DFT results

[DFT-r2SCAN] Pd4Sn [Fdd2]: enthalpy of formation = -0.35 eV per atom
[optB88-vdW] RbNaZn2P2 [P4mm]: enthalpy of formation = -0.43 eV per atom
[DFT-r2SCAN] FeNi₁₄As [No. 123]: enthalpy of formation = -0.04 eV per atom
[DFT-HSE06] Y₂Hf₂Ir₃ [No. 166] (remark: doubtful: it includes the strain energy of another functional's geometry): enthalpy of formation = -1.04 eV per atom
[DFT-r2SCAN] RhCuZn₃ [No. 63]: enthalpy of formation = -0.26 eV per atom
[DFT-HSE06] ScY₂AlGaN₅ [No. 8]: enthalpy of formation = -1.29 eV per atom
[DFT-r2SCAN] L12 TiPd₃: enthalpy of formation = -0.65 eV per atom [experiment: TiPd3 (P63/mmc): formation enthalpy = -260 kJ/mol]
[DFT-HSE06] CoPtNiSi₆ [No. 156] (remark: doubtful: it includes the strain energy of another functional's geometry): enthalpy of formation = -0.41 eV per atom
[DFT-r2SCAN] Sc₆MnRu₅ [No. 71]: enthalpy of formation = -0.54 eV per atom
[DFT-r2SCAN] Pb₂HgNpO₈ [No. 65]: enthalpy of formation = -1.49 eV per atom
[DFT-r2SCAN] Sr₈PdIn₂ [No. 12]: enthalpy of formation = -0.33 eV per atom
[DFT-r2SCAN] SrIrGa₃ [No. 107]: enthalpy of formation = -0.56 eV per atom
[BEEF-vdW, with its ensemble's spread] CdCl2-type CoCl₂: enthalpy of formation = -0.74 eV per atom [experiment: formation enthalpy = -77.8 kcal/mol, or -1.12 eV/atom (298 K)]
[r2SCAN+D3(BJ)+SOC] RuMo₅Al₂ [No. 115]: enthalpy of formation = -0.25 eV per atom
[r2SCAN+U] W₂O₅ [No. 10]: enthalpy of formation = -2.08 eV per atom [experiment: W2O5 (phase not stated): formation enthalpy = -1410 kJ/mol (298 K)]
[rev-vdW-DF2] NbSnPtS6 [P3m1]: enthalpy of formation = -0.69 eV per atom